Computed values

Task: estimate the r²SCAN+rVV10 with HSE06 band edges result for a LaYO3(100)/SnS(100) junction.
Answer: valence offset (film less substrate) -2.59 eV and conduction offset (film less substrate) 2.53 eV

Task: estimate the PBEsol + spin-orbit coupling result for 1T-SiTe2 in P-3m1.
Answer: plasma energy 3.8 eV, root mean square Fermi speed 0.57 ×10⁶ m/s, states of both spins at Fermi level 0.45 per eV per atom, electron phonon coupling lambda 0.78, transport electron phonon coupling 0.79 and phonon energy below which half of the transport coupling lies 10 meV

Task: estimate the r²SCAN+rVV10 result for C16H38I2N4O2 in P-1.
Answer: mean electron mass 23.00 m_e

Q: What does DFT-r2SCAN give for Y2Co in Pnma?
A: The net moment is 0.00 μB/atom.

Task: estimate the DFT-r2SCAN result for LaRhSe in P3m1.
Answer: elastic constant (C11) 173 GPa, elastic constant (C12) 136 GPa, elastic constant (C13) 58.2 GPa, elastic constant (C33) 150 GPa, elastic constant (C44) 38.9 GPa and elastic constant (C14) -0.2 GPa

Task: estimate the DFT-HSE06 result for tetragonal FeSi2 (+2% uniaxial strain along [001], other dimensions held).
Answer: calculated band gap 0.00 eV
Measurements on unstrained FeSi2 (orthorhombic β, Cmce) find a band gap of 0.85 eV (298 K, direct).

Q: What does r²SCAN with HSE06 band edges give for P on Si's site in SrSiO3 in P-1 (site 2i at 0.27 0.77 0.98, in the growth that favours it most)?
A: The formation energy with Fermi level in mid gap is 0.19 eV.

Task: estimate the r²SCAN+rVV10 result for C15H15NO4 in P-1.
Answer: mean electron mass 3.00 m_e

Q: What does r²SCAN + spin-orbit coupling give for free carriers (electrons) in Na7Al3O8 in P-1?
A: The Seebeck coefficient at 900 K (doping 1e+18 per cm³) is -531 μV/K, the Seebeck coefficient at 900 K (doping 1e+19 per cm³) is -335 μV/K and the Seebeck coefficient at 900 K (doping 1e+20 per cm³) is -154 μV/K.

Q: What does r²SCAN+rVV10 give for Tl4ErY3S8 in R-3m (remark: 4f levels left out)?
A: The energy above hull is 0.0 meV/atom, the density is 6.11 g/cm³ and the formation energy with spin-orbit coupling is -1.705 eV/atom.

Task: estimate the DFT-r2SCAN result for CsRbZrO3 in C2/c.
Answer: field gradient Vzz (Cs) -10.0 ×10²¹ V/m², field gradient's asymmetry (Cs) 0.85, quadrupole coupling size (Cs) 0.831 MHz, highest NQR line (Cs) 0.164 MHz, field gradient Vzz (Rb) 5.41 ×10²¹ V/m² and field gradient's asymmetry (Rb) 0.83

Task: estimate the Boltzmann equation in r²SCAN, with Lu's mass set to 88.9 result for LuAlO3 in Pnma (temperature: 300, mass of: Lu, mass: 88.9).
Answer: mean lattice thermal conductivity at 300 K by the Boltzmann equation in r2SCAN, with one element's mass changed 11.64 W/(m K), lattice thermal conductivity in its best direction at 300 K by the Boltzmann equation in r2SCAN, with one element's mass changed 12.22 W/(m K), lattice thermal conductivity in its worst direction at 300 K by the Boltzmann equation in r2SCAN, with one element's mass changed 10.74 W/(m K), ratio of the best direction's lattice thermal conductivity to the worst's at 300 K by the Boltzmann equation in r2SCAN, with one element's mass changed 1.14, mean lattice thermal conductivity with one isotope of each element at 300 K by the Boltzmann equation in r2SCAN, with one element's mass changed 11.66 W/(m K) and mean width of the phonons, as a share of their frequency, at 300 K by the Boltzmann equation in r2SCAN, with one element's mass changed 1.41 %

Q: What does the RPA on the volume (on r²SCAN's orbitals) give for InO(OH) in Pmn2_1?
A: The volume by the RPA is 10.03 Å³ per atom.
Measurements on InO(OH) (Pmn21) find a volume of 9.80 Å³/atom (diffraction).

Task: estimate the DFT-PBEsol result for LaAg in Cmcm.
Answer: phonon-limited resistivity at 300 K 96.7 μΩ cm
Experimentally, LaAg (cubic, Pm-3m) has a resistivity of 40 μΩ cm (298 K, approximate value).

Task: estimate the r²SCAN+rVV10 result for sphalerite-type CdTe.
Answer: lattice thermal conductivity in its best direction at 300 K by the Boltzmann equation in r2SCAN 5.41 W/(m K)

Task: estimate the r²SCAN + spin-orbit coupling result for Ba4Bi2O in I4mm (remark: The undoped crystal's own electrons and holes change the coefficient by 10 μV/K or more up to 10¹⁸ per cm³ at 600 K and up to 10¹⁹ at 900 K, and the second set's often at heavier doping and lower temperature too. Those values hang on the gap, and on giving electrons and holes the same relaxation time. r2SCAN usually makes a gap too narrow. HSE06 gives these bands a gap of 0.49 eV).
Answer: undoped Seebeck coefficient with scattering by density of states (900 K) 17 μV/K

Q: What does DFT-r2SCAN give for a neutral Mo self-interstitial (Mo_i) in MoO2Cl2 in Cc (30-atom cell, from the pure elements) (remark: doubtful: it includes the strain energy of another functional's geometry)?
A: The defect formation energy is 0.02 eV.

Task: estimate the DFT-r2SCAN result for LaScZn2Al2 in P-3m1.
Answer: mean Bader basin volume (La) 25.3 Å³, mean Bader basin volume (Sc) 12.0 Å³, mean Bader basin volume (Zn) 24.8 Å³ and mean Bader basin volume (Al) 19.0 Å³

Q: What does r²SCAN+U and HSE06 give for Li3CrO4 in P2_12_12_1?
A: The electronic permittivity is 3.06, the ionic permittivity is 4.20, the refractive index is 1.75, the birefringence is 0.042, the reflectance below the gap is 0.074 and the electronic polarisability is 8.28 Å³ per formula unit.

Q: What does DFT-r2SCAN give for LuHCl in R-3m?
A: The plasma energy is 1.5 eV, the root mean square Fermi speed is 0.29 ×10⁶ m/s, the coupling weighted logarithmic mean phonon energy is 12 meV, the coupling weighted root mean square phonon energy is 36 meV, the lambda times mean square phonon energy is 260 meV² and the phonon energy below which half of lambda lies is 11 meV.

Task: estimate the r²SCAN+rVV10 result for F-43m AlP(100) on Fm-3m SrO(100).
Answer: work of separation 1.38 J/m², shortest distance across 1.79 Å and interface dipole 3.63 eV

Q: What does DD-RSH-CAM give for Tl substituting for Pb (Tl_Pb) in ordered PbZr0.25Ti0.75O3 in I4mm?
A: The transition level above valence band (+1/-1) is 1.06 eV and the transition level below conduction band (+1/-1) is 2.85 eV.

Task: estimate the r²SCAN + spin-orbit coupling result for C4H5N2SCl in Cmcm.
Answer: valence spin splitting 0.00 meV, valence spin splitting coefficient α 0.00 eV Å, conduction spin splitting 0.00 meV and conduction spin splitting coefficient α 0.00 eV Å

Task: estimate the DFT-r2SCAN result for GdPS4 in I4_1/acd.
Answer: Neel temperature 4.4 K, mean field temperature 5.9 K, Curie Weiss temperature -2.4 K, magnon bandwidth 0.57 meV and fastest magnon speed 0.18 km/s